Simulation summary

Q: What does r2SCAN meta-GGA give for LuSBr [Pmmn]?
A: The formation energy is -2.24 eV atom⁻¹.

Q: What does MACE-MPA-0 (machine-learned potential) give for NbVCB [R3m]?
A: The formation energy is -0.50 eV atom⁻¹.

Experimentally, CdCO3 (R-3c) has a formation enthalpy of -751 kJ/mol (298 K).
Task: estimate the r2SCAN meta-GGA result for otavite (CdCO3).
Answer: formation energy -1.51 eV atom⁻¹

Experiment gives Ni3P (tetragonal, I-4) a formation enthalpy of -220.1 kJ/mol, or -0.5703 eV/atom (298 K).
Q: What does DFT (PBEsol) give for Ni3P [P6322]?
A: The formation energy is -0.18 eV atom⁻¹.

Q: What does HSEsol give for CsBaTe2 [C2/m]?
A: The formation energy is -1.42 eV atom⁻¹.

Task: estimate the r2SCAN meta-GGA result for AlMg2Si2N5 [Cc].
Answer: formation energy -1.34 eV atom⁻¹

Q: What does DFT (PBEsol) give for cubic perovskite BaLiF3?
A: The formation energy is -3.52 eV atom⁻¹.

When RbSb (P212121) is measured, the formation enthalpy is -100 kJ/mol (298.15 K, National Bureau of Standards selected value).
Task: estimate the r²SCAN+rVV10 result for RbSb [P212121].
Answer: formation energy -0.57 eV atom⁻¹

Q: What does r2SCAN meta-GGA give for Zr6RhBi2 [P-62m]?
A: The formation energy is -0.52 eV atom⁻¹.

As measured, TiNa2O3 (phase not stated) has a formation enthalpy of -1591.2 kJ/mol (298 K).
Task: estimate the r2SCAN meta-GGA result for TiNa2O3 [I4122].
Answer: formation energy -2.40 eV atom⁻¹

Q: What does r2SCAN meta-GGA give for YLuO2Te [P-3m1]?
A: The formation energy is -3.12 eV atom⁻¹.

Task: estimate the PET-MAD-S 1.6 (machine-learned potential) result for AuCu3Sc4 [Im-3m].
Answer: formation energy -0.43 eV atom⁻¹

Task: estimate the r2SCAN meta-GGA result for Rb2KYF6 [R-3].
Answer: formation energy -3.58 eV atom⁻¹

Q: What does r²SCAN+rVV10 give for Bi6NiBr [Cm] (nonmagnetic calculation)?
A: The formation energy is -0.10 eV atom⁻¹.

Task: estimate the r2SCAN meta-GGA result for TiP-type ZrP.
Answer: formation energy -1.56 eV atom⁻¹

Task: estimate the r2SCAN meta-GGA result for Sr2GeS4 [P21].
Answer: formation energy -1.59 eV atom⁻¹

Experimentally, ZrN (Fm-3m) has a formation enthalpy of -365.5 kJ/mol (298 K).
Q: What does r²SCAN+rVV10 give for rock-salt ZrN [Fm-3m]?
A: The formation energy is -2.02 eV atom⁻¹.

Q: What does r2SCAN meta-GGA give for Al2SnO5 [Cmcm]?
A: The formation energy is -2.67 eV atom⁻¹.

Task: estimate the r2SCAN meta-GGA result for ordered Zr0.5Ti0.5N [R3m].
Answer: formation energy -1.59 eV atom⁻¹

Task: estimate the r2SCAN meta-GGA result for IrAl3 [P63/mmc].
Answer: formation energy -0.74 eV atom⁻¹

Task: estimate the HSE06 hybrid DFT result for AuSrH [P4/nmm].
Answer: formation energy -0.56 eV atom⁻¹

Task: estimate the DFT (PBE) result for Nb2B5 [C2/m].
Answer: formation energy -0.65 eV atom⁻¹

Q: What does r2SCAN meta-GGA give for TcCrCaSrO6 [P21]?
A: The formation energy is -2.57 eV atom⁻¹.

Task: estimate the r2SCAN meta-GGA result for ReThSi3 [I4mm].
Answer: formation energy -0.50 eV atom⁻¹